Computed values

Mg4RuAu3 in P4/mmm, tetragonal / SCAN / near-Fermi-level density of states (DOS, window half-width ≈ 0.2 eV): 0.525 states/eV per atom
L12 TiPd3 in Pm-3m, -1.5% uniaxial strain along [111] / DFT-HSE06 / near-Fermi-level density of states (DOS, window half-width ≈ 0.2 eV): 0.296 states/eV per atom / Fermi-surface average of v_F: 3.199 10⁵ m/s / strain energy E_s: 3.186 meV atom⁻¹ / uniaxial normal stress (compression negative): -4.617 GPa
Ta2CoAl3 in R-3m, rhombohedral / DFT-r2SCAN / near-Fermi-level density of states (DOS, window half-width ≈ 0.2 eV): 0.752 states/eV per atom / direction-averaged ω_p: 3.386 eV / ω_p (basal plane): 3.291 eV / Drude plasma energy ħω_p along the c axis: 3.568 eV / direction-averaged ρλ: 14.23 10⁻¹⁶ Ω m² / in-plane ρλ product: 15.08 10⁻¹⁶ Ω m²
In4GaAs3Sb2 in Imm2, orthorhombic / DFT-PBEsol / near-Fermi-level density of states (DOS, window half-width ≈ 0.2 eV): 0.541 states/eV per atom
Ti2TaS5Se in P3m1, trigonal, at 6 GPa / MS1 / near-Fermi-level density of states (DOS, window half-width ≈ 0.2 eV): 0.288 states/eV per atom
L12 Mn3Ge in Pm-3m, cubic, under biaxial strain of -2% in the (001) plane / DFT-PBEsol / near-Fermi-level density of states (DOS, window half-width ≈ 0.2 eV): 1.067 states/eV per atom / Fermi-surface average of v_F: 1.963 10⁵ m/s / spin polarisation in the vicinity of the Fermi level: 58.92 % / maximum spin magnetic moment on a single atom: 1.696 μ_B / strain energy E_s: 4.937 meV atom⁻¹ / avg. in-plane stress (+ = tension): -3.953 GPa [lab value: unstrained Mn3Ge (Pm-3m): ordered moment = 0.87 μB (powder, for Mn, saturation magnetisation per Mn)]
LiMoPO in Pmma, orthorhombic, under biaxial strain of +2.4% in the (100) plane / WC / near-Fermi-level density of states (DOS, window half-width ≈ 0.2 eV): 0.656 states/eV per atom
NbRhPtPd in I-4m2, tetragonal, keeping the NbRhPtCu lattice / DFT-HSE06 / near-Fermi-level density of states (DOS, window half-width ≈ 0.2 eV): 0.437 states/eV per atom / Fermi-surface average of v_F: 5.051 10⁵ m/s